| Formula | Space group | Case | expt. | Theory | Cell volume per atom [Å³ per atom] |
|---|---|---|---|---|---|
| Sc2NiAl4Si2 (scandium nickel aluminum silicide) | I4/mmm, tetragonal | - | - | r²SCAN | 16.4 |
| Cs2AgF4 | Cmce | - | Cs2AgF4 (I4/mmm): volume 21.27 Å³/atom (diffraction) | MS2 | 21.5 |
| CaBeP (calcium beryllium phosphide) | P63/mmc, hexagonal | - | - | r²SCAN | 17.0 |
| BaWS4 (barium tungsten sulfide) | I41/acd, tetragonal | - | - | r²SCAN | 31.6 |
| NaCuHgSnSe4 | I-4, tetragonal | +2.4% (110) biaxial strain | - | HSE06 | 28.5 |
| BaMgF4 (barium magnesium fluoride) | Cmc21, orthorhombic | - | volume 14.47 Å³/atom (150 K, diffraction) | PBE+D3 | 14.8 |
| VI2·2H2O | P-1, triclinic | - | - | r²SCAN+U+rVV10 | 16.9 |
| intermetallic Ti4NiAg | Cmmm, orthorhombic | - | - | SevenNet-0 (machine-learned potential) | 16.2 |
| Hf2InC (hafnium indium carbide) | R-3m, rhombohedral | - | - | MACE-MPA-0 (machine-learned potential) | 17.8 |
| Y2PdGe6 (yttrium palladium germanide) | C2/m, monoclinic | - | - | r²SCAN | 19.9 |
| intermetallic CaSc2Pt3 | P4/mmm, tetragonal | - | - | r²SCAN | 18.9 |
| ScFeCo4Al2 | I41/amd | - | - | GGA-PBEsol | 11.9 |
| intermetallic ZrAgSn2 | P4/nmm, tetragonal | - | - | r²SCAN | 21.6 |
| AgIrF7 | Pnma | - | volume 15.35 Å³/atom (diffraction) | r²SCAN | 16.1 |
| Nb3Te (niobium telluride) | Pm-3n, cubic | - | - | r²SCAN | 18.3 |
| Hf4BP3 | Pm-3m | at 3 GPa | - | GGA-PBEsol | 16.3 |
| chalcopyrite MgSiN2 | - | -2.4% (001) biaxial strain | - | GGA-PBEsol | 10.5 |
| Hg2CdZn2Be3Te8 | P-4, tetragonal | - | - | r²SCAN+rVV10 | 27.9 |
| GeSiC3 | R-3m | - | - | optB88-vdW | 10.6 |
| intermetallic LiZrRhPb | F-43m, cubic | - | - | r²SCAN | 17.4 |
| BaCu2Se2 | Pnma | - | volume 21.78 Å³/atom (diffraction) | MACE-MPA-0 (machine-learned potential) | 22.4 |
| Ti3Ta2NbGe4 (titanium tantalum niobium germanide) | Amm2, orthorhombic | -1% (001) biaxial strain | - | GGA-PBEsol | 15.7 |
| Zn6Hg2S6TeSe | Imm2, orthorhombic | - | - | Stillinger-Weber (force field) | 22.6 |
| YCoSi2 (yttrium cobalt silicide) | Cmcm, orthorhombic | - | - | r²SCAN | 16.1 |
| intermetallic ScAgCuAl | F-43m, cubic | - | - | rMS-RPBEl | 16.5 |
| CsRbThPbS4 | P2/m, monoclinic | - | - | r²SCAN+SOC | 31.3 |
| In4SSe | C2/m | +2% biaxial strain in the (001) plane | - | r²SCAN+SOC | 26.9 |
| Ti2NH | I41/amd, tetragonal | - | - | r²SCAN | 9.4 |
| LaAlSi2S6 | R3, rhombohedral | - | - | r²SCAN | 23.5 |
| Ba9La2S12 (barium lanthanum sulfide) | C2/m, monoclinic | - | - | r²SCAN+rVV10 | 32.4 |
| RbLiNd2Se4 (rubidium lithium neodymium selenide) | Cmcm, orthorhombic | - | - | r²SCAN+rVV10 | 28.6 |
| PbAm2O2 (lead americium oxide) | I4/mmm, tetragonal | - | - | r²SCAN | 21.7 |